Simulation summary

Co₂AlSi₂ (P3̄m1, #164), +2% (0001) biaxial strain by r2SCAN -> V/N 12.4 A^3/atom
β-trigermanium tetranitride (P6₃/m, #176), at 15 GPa by HSE06 -> V/N 11.5 A^3/atom
LiLaSbH (P4/nmm, #129) by r2SCAN -> V/N 20.2 A^3/atom
C₉H₁₈ClN (P2₁, #4) by r2SCAN+rVV10 -> V/N 8.1 A^3/atom
Cd₅MgS₄Se₂ (Pmm2, #25) by BEEF-vdW -> V/N 27.3 A^3/atom
CH3NH3AsO2·H2O (P21) by r2SCAN+rVV10 -> V/N 9.2 A^3/atom [experimental value: volume 9.49 Å³/atom (100 K, diffraction)]
Pd₂B (Pnnm, #58), +2% [001] uniaxial strain by r2SCAN -> V/N 12.8 A^3/atom [experimental value: unstrained Pd2B (Pnnm): volume 12.47 Å³/atom (diffraction)]
MgAuAs (F4̄3m, #216) by r2SCAN -> V/N 20.1 A^3/atom
CrIr5As (P4/mmm) by PET-OMat-S (machine-learned potential) -> V/N 15.0 A^3/atom
ScCr₄C₄ (I4/m, #87), at 2 GPa by SevenNet-0 (machine-learned potential) -> V/N 10.0 A^3/atom
ZnWSe₄ (P2/c, #13) by PBEsol -> V/N 21.9 A^3/atom
TiMo₂ (Fmmm, #69) by r2SCAN -> V/N 15.8 A^3/atom
Na₂AgNiBr₆ (P1, #1) by r2SCAN+U+rVV10 -> V/N 26.0 A^3/atom
Ti₃Ag₃Au (Amm2, #38) by PBEsol -> V/N 16.4 A^3/atom
BaCuGe (P-6m2) by r2SCAN -> V/N 26.0 A^3/atom
Ba₆Ag₃O (Cmc2₁, #36) by r2SCAN -> V/N 42.0 A^3/atom